When Sr₂Pd₃Sb in R-3m is calculated with r²SCAN, the average volume per atom is 21.9 Å^3/atom. When CSe₂ in Cmce is calculated with rVV10, the average volume per atom is 27.8 Å^3/atom. We ran r²SCAN on Tl₃Mg₂CdF₉ in P-3m1 and found that its average volume per atom is 14.6 Å^3/atom. When InAl₅P₆ in C222 (-2.25% equibiaxial strain in (001)) is calculated with r2SCAN+D3(BJ), the average volume per atom is 20.5 Å^3/atom. We ran r2SCAN+rVV10 on Tl₂ZnSiSe₄ in I-42m and found that its average volume per atom is 25.5 Å^3/atom. We ran r2SCAN+rVV10 on C₉H₁₃N₅O₅ in P2₁ and found that its average volume per atom is 8.7 Å^3/atom. When Ti4RhAu in P4/mmm is calculated with MACE-MPA-0 (machine-learned potential), the average volume per atom is 16.2 Å^3/atom. We ran r²SCAN on CdZn3O4 in P3m1 and found that its average volume per atom is 12.8 Å^3/atom. When CuAl₂SiTe₆ in P1 is calculated with r2SCAN+rVV10, the average volume per atom is 30.7 Å^3/atom. When AlCr₃VSe₈ in R3m is calculated with r²SCAN, the average volume per atom is 21.6 Å^3/atom. We ran r²SCAN on HfRh₆Sn in P4/mmm and found that its average volume per atom is 15.1 Å^3/atom. We ran r²SCAN on Sr₂Pd₆Si in R-3m and found that its average volume per atom is 18.6 Å^3/atom. We ran r²SCAN on Ga3Al2N4P in R3m (-0.5% biaxial strain in the (10-10) plane) and found that its average volume per atom is 12.4 Å^3/atom. When PbZn3Se2Te2 in Amm2 is calculated with PET-OMAD-S (machine-learned potential), the average volume per atom is 27.4 Å^3/atom. We ran r²SCAN on Zr₄Mn in I4/m and found that its average volume per atom is 21.1 Å^3/atom. We ran PET-OMAD-S (machine-learned potential) on Nb₂VRh in P4/mmm and found that its average volume per atom is 15.4 Å^3/atom. As measured, Mo15S19 (P63/m) has a volume of 20.46 Å³/atom (diffraction). We ran r²SCAN on Mo₁₅S₁₉ in P6₃/m and found that its average volume per atom is 20.8 Å^3/atom. When Mo₃Al₂ in P4/mbm is calculated with r²SCAN, the average volume per atom is 15.2 Å^3/atom. We ran r²SCAN on Cu₃GeO₂(PO₄)₂ in P2₁/m and found that its average volume per atom is 11.3 Å^3/atom. We ran r²SCAN on V₂PdAu₂ in C2/m and found that its average volume per atom is 15.8 Å^3/atom. We ran r2SCAN+rVV10 on Rb₃UNp₃S₈ in R-3m and found that its average volume per atom is 30.2 Å^3/atom. When unstrained V2O3 (R-3c) is measured, the volume is 9.86 Å³/atom (diffraction). When corundum-type V2O3 in R-3c (-0.5% biaxial strain in the (11-20) plane) is calculated with PBEsol (remark: doubtful), the average volume per atom is 9.4 Å^3/atom. When CaNi₄O₈ in R-3m (+1.5% equibiaxial strain in (0001)) is calculated with PBEsol, the average volume per atom is 11.9 Å^3/atom. We ran r2SCAN+rVV10 on Rb₃Pm₂AcSe₆ in C2/m and found that its average volume per atom is 33.1 Å^3/atom. When NiPt₈Al₂ in C2/m is calculated with r²SCAN, the average volume per atom is 14.6 Å^3/atom. We ran TM on L12 PtNi₃ (+1% equibiaxial strain in (111)) and found that its average volume per atom is 11.9 Å^3/atom. When Ca₄Zn₃Sn in R-3m is calculated with PET-MAD-S 1.6 (machine-learned potential), the average volume per atom is 25.5 Å^3/atom. We ran r²SCAN on Ta₂Nb₅V₅ in P2/m (SL with (m, n) = (1, 1)) and found that its average volume per atom is 16.2 Å^3/atom. We ran r²SCAN on Mn3Co4Si in I4/mmm and found that its average volume per atom is 11.2 Å^3/atom. When Sr3Pd2Ga9 in Immm is calculated with r²SCAN, the average volume per atom is 20.1 Å^3/atom. We ran r²SCAN on CaBePH in P3m1 and found that its average volume per atom is 13.6 Å^3/atom. We ran r2SCAN+rVV10 on wurtzite AlP and found that its average volume per atom is 20.5 Å^3/atom.